Task: estimate the r2SCAN, harmonic result for α-silver gallium oxide (R$\bar{3}$m).
Answer: lowest optical phonon at Γ (negative if imaginary) by r2SCAN 81 cm⁻¹, highest phonon at Γ without the LO shift by r2SCAN 670 cm⁻¹, lowest phonon among the waves that double the cell (negative if imaginary) by r2SCAN 33 cm⁻¹, most imaginary phonon (negative, or 0 if there is none) by r2SCAN 0 cm⁻¹, top of the phonon spectrum by r2SCAN 699 cm⁻¹ and mean phonon frequency by r2SCAN 325 cm⁻¹
Measurements on it find a highest zone-centre phonon of 674 cm⁻¹ (3-layer polytype, powder, Raman).

Q: What does r2SCAN+rVV10, harmonic give for AsTeSe (C2/m) (remark: relaxed again to a volume 9% larger than its try's)?
A: The lowest optical phonon at Γ (negative if imaginary) by r2SCAN is -45 cm⁻¹, the highest phonon at Γ without the LO shift by r2SCAN is 276 cm⁻¹, the lowest phonon among the waves that double the cell (negative if imaginary) by r2SCAN is -53 cm⁻¹, the most imaginary phonon (negative, or 0 if there is none) by r2SCAN is -53 cm⁻¹ and the top of the phonon spectrum by r2SCAN is 281 cm⁻¹.

Q: What does r2SCAN+rVV10, harmonic give for Li$_{2}$BaS$_{2}$ (I4/mmm)?
A: The lowest optical phonon at Γ (negative if imaginary) by r2SCAN is 93 cm⁻¹, the highest phonon at Γ without the LO shift by r2SCAN is 437 cm⁻¹, the lowest phonon among the waves that double the cell (negative if imaginary) by r2SCAN is 44 cm⁻¹, the most imaginary phonon (negative, or 0 if there is none) by r2SCAN is 0 cm⁻¹, the top of the phonon spectrum by r2SCAN is 485 cm⁻¹ and the mean phonon frequency by r2SCAN is 245 cm⁻¹.

Q: What does r2SCAN, harmonic give for BaZnH4 (Pnma)?
A: The lowest optical phonon at Γ (negative if imaginary) by r2SCAN is 44 cm⁻¹, the highest phonon at Γ without the LO shift by r2SCAN is 1632 cm⁻¹, the lowest phonon among the waves that double the cell (negative if imaginary) by r2SCAN is 37 cm⁻¹, the most imaginary phonon (negative, or 0 if there is none) by r2SCAN is 0 cm⁻¹, the top of the phonon spectrum by r2SCAN is 1639 cm⁻¹ and the mean phonon frequency by r2SCAN is 663 cm⁻¹.

Q: What does r2SCAN, harmonic give for Cu$_{3}$InO$_{6}$ (R$\bar{3}$)?
A: The lowest optical phonon at Γ (negative if imaginary) by r2SCAN is 89 cm⁻¹, the highest phonon at Γ without the LO shift by r2SCAN is 680 cm⁻¹, the lowest phonon among the waves that double the cell (negative if imaginary) by r2SCAN is 68 cm⁻¹, the most imaginary phonon (negative, or 0 if there is none) by r2SCAN is 0 cm⁻¹, the top of the phonon spectrum by r2SCAN is 680 cm⁻¹ and the mean phonon frequency by r2SCAN is 356 cm⁻¹.